DFT results

Within r²SCAN, MgCu2Ge (#194) is found to have a volume per atom of 14.7 Å^3/atom. Within r²SCAN, TbNiIn2 (Cmcm) is found to have a n(Tb 5d) per atom summed over filled states of 2.2, an occupied Tb 5d band centre relative to E_F of -2.21 eV, a n(Ni 3d) per atom summed over filled states of 8.9, an occupied Ni 3d band centre relative to E_F of -1.69 eV, a n(In 5s) per atom summed over filled states of 1.1 and an occupied In 5s band centre relative to E_F of -6.01 eV. Within HSE, hexaindium heptasulfide (In6S7) (#11) (+1.6% uniaxial strain along [010], other dimensions held) is found to have a theoretical bandgap energy of 0.88 eV. In the lab, unstrained In6S7 (P21/m) shows a band gap of 0.64 eV (single crystal, electrical conductivity and Hall coefficient against temperature). Within r²SCAN, MgV3Si2O8 (#166) is found to have a volume per atom of 9.8 Å^3/atom. Ti2PdCuGa2 (#187) was studied in r²SCAN, where its ħω_p (intraband, unscreened) equals 3.70 eV, its lowest unscreened intraband plasma energy over electric-field directions equals 2.82 eV, its lowest-energy plasmon equals 15.00 eV, its plasmonic quality factor −ε_1/ε_2 at 633 nm equals 0.06, its percentage of solar radiation absorbed by an opaque slab equals 46 % and its visible light transmittance of a 10 nm film equals 26 %. TiMo3 (#71) was studied in r²SCAN, where its K_0 equals 226 GPa. VGe2 on Ge(111) was studied in r2SCAN with HSE06 band edges, where its n-type Schottky barrier height equals 0.67 eV and its p-type Schottky barrier height equals -0.02 eV. Within r2SCAN+rVV10, AgTe3 (#229) is found to have a rate of change of the top mode's frequency with pressure of 7.8 cm-1/GPa, a γ_i of the highest-frequency mode of 3.80, a minimum mode Grüneisen parameter for frequencies at or above 50 cm-1 of 1.9 and a K_0 of 59 GPa. Within MACE-MPA-0 (machine-learned potential), Cu3AsS4 (I-42m) is found to have a heat of formation of -0.21 eV/atom. As measured, Cu3AsS4 (Pmn21) has a formation enthalpy of -172.2 kJ/mol (powder, 298 K, EMF). Within r2SCAN+rVV10, cubic BaZrO3 (Pm-3m) is found to have a K_0 of 168 GPa. La6IrSe5 (#12) was studied in r2SCAN+rVV10, where its theoretical bandgap energy equals 0.00 eV. P substituting for Si in silicon diselenide (SiSe2) (#14) (site 4e at 0.36 0.2 0.36) was studied in r2SCAN+rVV10 with HSE06 band edges, where its (0/+) CTL above the VBM equals 1.61 eV, its (0/+) CTL below the CBM equals 1.63 eV, its (−/0) CTL above the VBM equals 1.92 eV and its (−/0) CTL below the CBM equals 1.33 eV.